Computed values

According to r2SCAN+rVV10, Ca₂Co (C2/m, #12) has a ρλ product along the least favorable axis of 57.0 ×10⁻¹⁶ Ω m². At the r2SCAN+U+rVV10 level, Mn₃PdO₈ (R3̄m, #166) shows a hull distance of 81 meV atom⁻¹ and a ρ_calc of 5.15 g/cm3. At the r2SCAN meta-GGA level, Al at the Hg position (site 1 of 2) in Hg₃ZnTe₄ (Amm2, #38) (1 in 12) shows a cell parameter a of 4.549 angstrom, a unit-cell parameter b of 9.111 angstrom, a lattice constant c of 12.97 angstrom, a doped-site bond distance d_avg, averaged over the 4 nearest neighbours of 2.656 angstrom and a change in cell volume per atom of -0.226 %. According to r2SCAN meta-GGA, LaSnOS₂ (P4/nmm, #129) has a VLT (10 nm film) of 61 %, a spectral width of the indefinite-permittivity range of 0.87 eV and a mean ε2 over 800–2500 nm (interband only, no Drude term) of 1.7. At the HSE06 hybrid DFT level, Cd₂Zn₃S₂Te₃ (R3m, #160) (at 0.5 GPa) shows a cell parameter a of 4.250 angstrom, a lattice constant c of 52.36 angstrom, a ρ_calc of 5.279 g/cm3, an average nearest-neighbor distance ⟨dNN⟩ of 2.553 angstrom, a d_min(Zn–first shell) of 2.333 angstrom and a longest center-to-vertex distance in the Zn coordination polyhedron of 2.638 angstrom. Experiment gives AgNbO3 (Pbcm) a volume of 12.15 Å³/atom (292 K, diffraction). At the r2SCANh level, orthorhombic perovskite silver metaniobate (Pbcm, #57) shows an average volume per atom of 12.2 Å3/atom. At the r2SCAN meta-GGA level, K₂Cu₂PaS₄ (C2/m, #12) shows a hull distance of 29 meV atom⁻¹, an energy of cohesion of 4.41 eV atom⁻¹, a ρ_calc of 4.68 g/cm3 and an energy of formation including the spin-orbit interaction of -1.331 eV atom⁻¹. According to r2SCAN+rVV10, silicon monoselenide (SiSe) (Imma, #74) has a me* along b of 0.13 m₀ and a me* along a of 0.43 m₀.